First-principles data

We ran DFT-r2SCAN on Mn3 Si5 Tm2 (space group P4/mnc, No. 128) and found that its cell volume per atom is 15.1 Å3/atom.

When Ca1 H3 Rb1 (Pm-3m) is measured, the volume is 18.80 Å³/atom (diffraction). When Ca1 H3 Rb1 (space group Pm$\bar{3}$m, No. 221) is calculated with PET-MAD-S 1.6 (machine-learned potential), the cell volume per atom is 18.4 Å3/atom.

When NdAsO4 (space group P21/c) is calculated with r2SCAN+rVV10, the cell volume per atom is 13.2 Å3/atom.

We ran DFT-PBEsol on As2 S4 Sr1 (space group P1, No. 1) and found that its cell volume per atom is 25.0 Å3/atom.

We ran PET-OMat-S (machine-learned potential) on Cd3HgTl4Cl4 (space group I-42m) and found that its cell volume per atom is 32.0 Å3/atom.

When Ag1 F1 Ra1 Te1 (space group P4/nmm, No. 129) is calculated with r2SCAN+rVV10, the cell volume per atom is 25.8 Å3/atom.

When Ir1 Sc1 Si3 (space group I4mm, No. 107) is calculated with DFT-r2SCAN, the cell volume per atom is 16.2 Å3/atom.

We ran DFT-r2SCAN on DyRhSi (space group Pnma) and found that its cell volume per atom is 17.9 Å3/atom.

As measured, Ag1 Eu1 (Pnma) has a volume of 29.95 Å³/atom (diffraction). We ran DFT-r2SCAN on Ag1 Eu1 (space group Pnma, No. 62) and found that its cell volume per atom is 28.8 Å3/atom.

In experiments on Ba1 O2 (I4/mmm), the volume is 16.33 Å³/atom (diffraction). When Ba1 O2 (space group Pnma, No. 62) is calculated with DFT-r2SCAN, the cell volume per atom is 16.7 Å3/atom.

When C2 Cl4 N3 P1 (space group Cmcm, No. 63) is calculated with r2SCAN+D3(BJ), the cell volume per atom is 19.3 Å3/atom.

When TiTa3Nb3 (space group P21/m) is calculated with DFT-r2SCAN, the cell volume per atom is 17.9 Å3/atom.

When Nb1 Se3 (space group P2$_{1}$/m, No. 11) is calculated with r2SCAN+D3(BJ), the cell volume per atom is 21.2 Å3/atom.

When Cu1 Mo3 Ru2 (space group P4/mmm, No. 123) is calculated with PET-MAD-S 1.6 (machine-learned potential), the cell volume per atom is 14.3 Å3/atom.

In the lab, SrTa4O11 (P6322) at ambient pressure shows a volume of 13.05 Å³/atom (295 K, diffraction). When SrTa4O11 (space group P6322) (at 4 GPa) is calculated with DFT-PBEsol, the cell volume per atom is 12.8 Å3/atom.

When Fe2 In3 La12 (space group I4/mmm, No. 139) is calculated with DFT-r2SCAN, the cell volume per atom is 32.3 Å3/atom.